First-principles data

Calculations on tetragonal Ba4In2Te2S5 (#127) with r2SCAN+rVV10 yield a density at room temperature of 5.05 g/cm3, a static bulk modulus B0 of 38 GPa, an inverse compressibility at 0 K of 38 GPa, an inverse compressibility at room temperature of 36 GPa, a constant-pressure heat capacity at room temperature of 316 J/(mol K) and a mass-specific heat capacity at room temperature of 0.264 kJ/(kg K).
Calculations on 3R beta-CuSCN (R3m) with r2SCAN meta-GGA yield a density at room temperature of 2.93 g/cm3, a static bulk modulus B0 of 45 GPa, an inverse compressibility at 0 K of 43 GPa, an inverse compressibility at room temperature of 42 GPa, a constant-pressure heat capacity at room temperature of 78.4 J/(mol K) and a mass-specific heat capacity at room temperature of 0.645 kJ/(kg K). Experimentally, CuSCN (phase not stated) has a density of 2.846 g/cm³.
Calculations on Ag2AlBS4 (I-4) with r2SCAN meta-GGA yield a density at room temperature of 4.21 g/cm3, a static bulk modulus B0 of 83 GPa, an inverse compressibility at 0 K of 81 GPa, an inverse compressibility at room temperature of 79 GPa, a constant-pressure heat capacity at room temperature of 169.6 J/(mol K) and a mass-specific heat capacity at room temperature of 0.444 kJ/(kg K).
Calculations on orthorhombic BaSiO3 (barium metasilicate) (#19) with r2SCAN meta-GGA yield a density at room temperature of 4.35 g/cm3, a static bulk modulus B0 of 60 GPa, an inverse compressibility at 0 K of 58 GPa, an inverse compressibility at room temperature of 56 GPa, a constant-pressure heat capacity at room temperature of 89.5 J/(mol K) and a mass-specific heat capacity at room temperature of 0.421 kJ/(kg K). Measurements on it find a density of 4.399 g/cm³ (orthorhombic, 298 K) and a heat capacity of 90 J/(mol K) (298 K, National Bureau of Standards tables value).
With r2SCAN meta-GGA, we obtain for Sc3SnO (P4/mbm) a density at room temperature of 5.01 g/cm3, a static bulk modulus B0 of 99 GPa, an inverse compressibility at 0 K of 97 GPa, an inverse compressibility at room temperature of 95 GPa, a constant-pressure heat capacity at room temperature of 117.0 J/(mol K) and a mass-specific heat capacity at room temperature of 0.434 kJ/(kg K).
With r2SCAN+rVV10, we obtain for tetragonal iron monosulfide (FeS) a density at room temperature of 3.92 g/cm3, a static bulk modulus B0 of 26 GPa, an inverse compressibility at 0 K of 25 GPa, an inverse compressibility at room temperature of 24 GPa, a constant-pressure heat capacity at room temperature of 44.6 J/(mol K) and a mass-specific heat capacity at room temperature of 0.508 kJ/(kg K). As measured, it has a density of 4.3 g/cm³ (mackinawite, natural mineral, minor Ni, calculated from X-ray cell). As measured, FeS (troilite, P-62c) has a bulk modulus of 82 GPa (single crystal, diamond-anvil XRD) and a heat capacity of 50.54 J/(mol K) (298 K).
With r2SCAN meta-GGA, we obtain for orthorhombic Sr2Cu3O5 (#65) a density at room temperature of 5.55 g/cm3, a static bulk modulus B0 of 103 GPa, an inverse compressibility at 0 K of 100 GPa, an inverse compressibility at room temperature of 98 GPa, a constant-pressure heat capacity at room temperature of 214 J/(mol K) and a mass-specific heat capacity at room temperature of 0.480 kJ/(kg K).
Calculations on MnP-type palladium monosilicide (PdSi) with r2SCAN meta-GGA yield a density at room temperature of 7.48 g/cm3, a static bulk modulus B0 of 162 GPa, an inverse compressibility at 0 K of 158 GPa, an inverse compressibility at room temperature of 153 GPa, a constant-pressure heat capacity at room temperature of 46.6 J/(mol K) and a mass-specific heat capacity at room temperature of 0.346 kJ/(kg K). Experiment gives PdSi (Pnma) a density of 7.693 g/cm³ (MnP type, X-ray density).